Q: What does r²SCAN give for ordered CuSb0.5As0.5 (Amm2, orthorhombic)?
A: The unscreened plasma energy of free electrons is 6.00 eV, the least unscreened plasma energy over polarisations is 3.00 eV, the lowest plasmon is 15.96 eV, the plasmonic quality −ε1/ε2 at 633 nm is 0.87 and the sunlight absorbed by an opaque piece is 36 %.

Q: What does r²SCAN give for Y3Ga2 (I4/mcm, tetragonal)?
A: The formation energy is -0.7 eV/atom.

Task: estimate the r²SCAN result for FrOsF6 (R-3m, rhombohedral).
Answer: volume 20 Å³/atom

Q: What does r²SCAN give for Pd5Cu4Au4 (I4/m, tetragonal)?
A: The states at the Fermi level per eV per atom of its element (Pd 4d) is 0.48, the states at the Fermi level per eV per atom of its element (Cu 3d) is 0.16 and the states at the Fermi level per eV per atom of its element (Au 5d) is 0.088.

Task: estimate the r²SCAN result for the (001) surface plane of YFe2Ge2 (I4/mmm, tetragonal) (half a plane of Y termination above Ge).
Answer: work function 3.0 eV

Q: What does r²SCAN give for CaLaCu2Ge4 (Amm2, orthorhombic)?
A: The electrons per atom (filled shells, La 5d) is 2.2, the band centre from the Fermi level (filled shells, La 5d) is -2.66 eV, the electrons per atom (filled shells, La 4f) is 0.2, the band centre from the Fermi level (filled shells, La 4f) is -1.84 eV, the electrons per atom (filled shells, Cu 3d) is 9.7 and the band centre from the Fermi level (filled shells, Cu 3d) is -3.61 eV.

Q: What does HSE06 give for Ba2BiInS5 (Cmc21, orthorhombic)?
A: The lattice constant a is 4.165 Å, the lattice constant b is 18.47 Å, the lattice constant c is 12.89 Å, the density is 5.083 g/cm³ and the mean distance to the nearest neighbour is 2.681 Å.
In the lab, Ba2BiInS5 (Cmc21) shows a = 4.253, b = 18.252, c = 12.685 Å (293 K, diffraction, on the paper's own axes) and a density of 5.118 g/cm³ (single crystal, 293 K, X-ray density, single-crystal X-ray diffraction).

Q: What does HSE06 give for Na2BeSiO4 (P21/c, monoclinic)?
A: The calculated least direct gap is 6.66 eV and the calculated band gap with spin-orbit coupling is 6.53 eV.

Task: estimate the r²SCAN result for ZnSnSbP (Cc, monoclinic).
Answer: rms displacement along one axis (P, 0 K) 5.0 pm, rms displacement along one axis (P, 300 K) 9.5 pm, rms displacement along one axis (Zn, 0 K) 4.8 pm, rms displacement along one axis (Zn, 300 K) 11.1 pm, rms displacement along one axis (Sn, 0 K) 3.9 pm and rms displacement along one axis (Sn, 300 K) 9.8 pm

Q: What does HSE06 give for BaSrCaMoO6 (F-43m, cubic)?
A: The volume is 14 Å³/atom.

Q: What does LDA give for BeCdSe2 (Pmn21, orthorhombic)?
A: The calculated smallest direct gap is 1.244 eV.

Q: What does HSE06 give for BaSrMgNbO6 (F-43m)?
A: The sizes of the largest moments within atomic spheres (O) is 0.18 μB.

Task: estimate the r2SCAN+rVV10 with HSE06 band edges result for V_Mg in ordered Mg0.25Cd0.5Zn0.25Se (I-4, tetragonal) (remark: further charges may be stable).
Answer: unpaired electrons (charge +2) 0.00, unpaired electrons (charge -1) 1 and unpaired electrons (charge -2) 0.00

Task: estimate the r²SCAN result for LaNi2Al5 (Immm, orthorhombic).
Answer: bulk modulus 101 GPa

Q: What does r²SCAN give for TiV2W2 (P21/m, monoclinic)?
A: The states at the Fermi level per eV per atom of its element (Ti 3d) is 1.07, the states at the Fermi level per eV per atom of its element (V 3d) is 1.13 and the states at the Fermi level per eV per atom of its element (W 5d) is 0.57.

Q: What does r²SCAN give for PN2H (phospham) (P2/c, monoclinic)?
A: The electron Frohlich coupling is 2.74, the electron polaron binding is 232 meV, the electron polaron mass is 2.6 m_e and the mean longitudinal polar phonon is 84 meV.